{"compound": "rhombohedral FeCo4Ga3 intermetallic", "space_group": "No. 166", "method": "r2SCAN", "shear modulus G [GPa]": 76.1, "modulus of elasticity [GPa]": 200, "negative ratio of transverse to axial strain": 0.31, "ρ [g/cm^3]": 8.92, "bulk modulus of elasticity [GPa]": 177, "universal anisotropy index (5G_V/G_R + K_V/K_R − 6)": 2.1}
{"compound": "La2ScAu3Ga4", "space_group": "P-4m2", "method": "r2SCAN", "shear modulus G [GPa]": 35.3, "modulus of elasticity [GPa]": 93.8, "negative ratio of transverse to axial strain": 0.33, "ρ [g/cm^3]": 9.24, "bulk modulus of elasticity [GPa]": 92.0, "universal anisotropy index (5G_V/G_R + K_V/K_R − 6)": 0.24}
{"compound": "cubic HfTaMnFe intermetallic", "space_group": "No. 216", "method": "r2SCAN", "shear modulus G [GPa]": 110, "modulus of elasticity [GPa]": 282, "negative ratio of transverse to axial strain": 0.28, "ρ [g/cm^3]": 13.4, "bulk modulus of elasticity [GPa]": 216, "universal anisotropy index (5G_V/G_R + K_V/K_R − 6)": 0.56}
{"compound": "orthorhombic yttrium orthoscandate", "space_group": "No. 74", "experimental value": "YScO3 (perovskite, Pnma): density = 4.931 g/cm³ (from unit-cell volume)", "method": "r2SCAN", "shear modulus G [GPa]": 76.8, "modulus of elasticity [GPa]": 200, "negative ratio of transverse to axial strain": 0.30, "ρ [g/cm^3]": 4.83, "bulk modulus of elasticity [GPa]": 163, "universal anisotropy index (5G_V/G_R + K_V/K_R − 6)": 0.42}
{"compound": "Mg2SiO4", "space_group": "Fd-3m", "experimental value": "shear modulus = 120 GPa (ultrasonics); Mg2SiO4 (Pnma): Young's modulus = 198 GPa (296 K, from the bulk modulus and Poisson's ratio measured by Chung)", "method": "r2SCAN", "shear modulus G [GPa]": 129, "modulus of elasticity [GPa]": 316}
{"compound": "tetragonal Al2CuFePt2Ti2", "space_group": "No. 115", "method": "r2SCAN", "shear modulus G [GPa]": 65.5, "modulus of elasticity [GPa]": 175, "negative ratio of transverse to axial strain": 0.34, "ρ [g/cm^3]": 9.67, "bulk modulus of elasticity [GPa]": 178, "universal anisotropy index (5G_V/G_R + K_V/K_R − 6)": 1.6}
{"compound": "monoclinic gallium monoselenide", "space_group": "No. 12", "experimental value": "GaSe (P-6m2): bulk modulus = 35.5 GPa (synchrotron X-ray diffraction in a diamond anvil cell); GaSe (hexagonal (lamellar)): density = 5.01 g/cm³", "method": "r2SCAN+rVV10", "shear modulus G [GPa]": 17.4, "modulus of elasticity [GPa]": 43.5, "negative ratio of transverse to axial strain": 0.25, "ρ [g/cm^3]": 5.00, "bulk modulus of elasticity [GPa]": 22.3, "universal anisotropy index (5G_V/G_R + K_V/K_R − 6)": 3.5}
{"compound": "tetragonal LaFe2P2 (lanthanum iron phosphide)", "space_group": "No. 139", "method": "r2SCAN", "shear modulus G [GPa]": 56, "modulus of elasticity [GPa]": 140}
{"compound": "trigonal YBiRuO6 (yttrium bismuth ruthenium oxide)", "space_group": "No. 163", "method": "r2SCAN", "shear modulus G [GPa]": 63.1, "modulus of elasticity [GPa]": 158, "negative ratio of transverse to axial strain": 0.25, "ρ [g/cm^3]": 6.82, "bulk modulus of elasticity [GPa]": 98.0, "universal anisotropy index (5G_V/G_R + K_V/K_R − 6)": 0.84}
{"compound": "Pb2O3", "space_group": "P21/c", "method": "PBEsol", "shear modulus G [GPa]": 36, "modulus of elasticity [GPa]": 93}
{"compound": "NiRhGe4", "space_group": "P4/mmm", "method": "r2SCAN", "shear modulus G [GPa]": 31, "modulus of elasticity [GPa]": 87}
{"compound": "Nb2W2AlC3", "space_group": "P63/mmc", "method": "r2SCAN", "shear modulus G [GPa]": 130, "modulus of elasticity [GPa]": 332}
{"compound": "lacunar spinel GaSe8V4", "space_group": "No. 216", "method": "r2SCAN", "shear modulus G [GPa]": 42.5, "modulus of elasticity [GPa]": 106, "negative ratio of transverse to axial strain": 0.24, "ρ [g/cm^3]": 5.66, "bulk modulus of elasticity [GPa]": 68.3, "universal anisotropy index (5G_V/G_R + K_V/K_R − 6)": 0.13}
{"compound": "SmMnB4", "space_group": "Pbam", "method": "r2SCAN", "shear modulus G [GPa]": 181, "modulus of elasticity [GPa]": 405, "negative ratio of transverse to axial strain": 0.12, "ρ [g/cm^3]": 6.77, "bulk modulus of elasticity [GPa]": 176, "universal anisotropy index (5G_V/G_R + K_V/K_R − 6)": 0.16}
{"compound": "Sr2Cu(AsO4)2", "space_group": "C2/m", "method": "r2SCAN", "shear modulus G [GPa]": 20.3, "modulus of elasticity [GPa]": 55.1, "negative ratio of transverse to axial strain": 0.36, "ρ [g/cm^3]": 4.29, "bulk modulus of elasticity [GPa]": 60.9, "universal anisotropy index (5G_V/G_R + K_V/K_R − 6)": 5.3}
{"compound": "orthorhombic Ta7Mo intermetallic", "space_group": "No. 65", "method": "r2SCAN", "shear modulus G [GPa]": 63.8, "modulus of elasticity [GPa]": 174, "negative ratio of transverse to axial strain": 0.36, "ρ [g/cm^3]": 16, "bulk modulus of elasticity [GPa]": 210, "universal anisotropy index (5G_V/G_R + K_V/K_R − 6)": 0.01}
{"compound": "orthorhombic Eu2SnS4 (europium tin sulfide)", "space_group": "No. 55", "experimental value": "Eu2SnS4 (orthorhombic): density = 4.77 g/cm³ (from X-ray cell, larger reported cell)", "method": "r2SCAN+rVV10", "shear modulus G [GPa]": 34.3, "modulus of elasticity [GPa]": 87.1, "negative ratio of transverse to axial strain": 0.27, "ρ [g/cm^3]": 5.47, "bulk modulus of elasticity [GPa]": 63.3, "universal anisotropy index (5G_V/G_R + K_V/K_R − 6)": 0.17}
{"compound": "monoclinic Ba2Ca3Rh2 intermetallic", "space_group": "No. 12", "method": "r2SCAN", "shear modulus G [GPa]": 11.7, "modulus of elasticity [GPa]": 29.9, "negative ratio of transverse to axial strain": 0.28, "ρ [g/cm^3]": 4.36, "bulk modulus of elasticity [GPa]": 21.6, "universal anisotropy index (5G_V/G_R + K_V/K_R − 6)": 0.64}
{"compound": "monoclinic iron orthotantalate", "space_group": "No. 13", "method": "r2SCAN+U", "shear modulus G [GPa]": 89.3, "modulus of elasticity [GPa]": 235, "negative ratio of transverse to axial strain": 0.31, "ρ [g/cm^3]": 7.61, "bulk modulus of elasticity [GPa]": 209, "universal anisotropy index (5G_V/G_R + K_V/K_R − 6)": 0.22}
{"compound": "MnP-type PdSn", "method": "r2SCAN", "shear modulus G [GPa]": 40}
{"compound": "A15 Mo3Sn", "method": "PBEsol", "shear modulus G [GPa]": 112, "modulus of elasticity [GPa]": 289}
{"compound": "orthorhombic HfTiIr intermetallic", "space_group": "No. 74", "method": "r2SCAN", "shear modulus G [GPa]": 87.9, "modulus of elasticity [GPa]": 229, "negative ratio of transverse to axial strain": 0.30, "ρ [g/cm^3]": 13.5, "bulk modulus of elasticity [GPa]": 190, "universal anisotropy index (5G_V/G_R + K_V/K_R − 6)": 0.61}
{"compound": "tetragonal MoO4Sb", "space_group": "No. 109", "method": "r2SCAN+U", "shear modulus G [GPa]": 85, "modulus of elasticity [GPa]": 223}
{"compound": "Ru2PdPt8", "space_group": "C2/m", "method": "r2SCAN", "shear modulus G [GPa]": 95.3, "modulus of elasticity [GPa]": 255, "negative ratio of transverse to axial strain": 0.34, "ρ [g/cm^3]": 18.9, "bulk modulus of elasticity [GPa]": 263, "universal anisotropy index (5G_V/G_R + K_V/K_R − 6)": 0.21}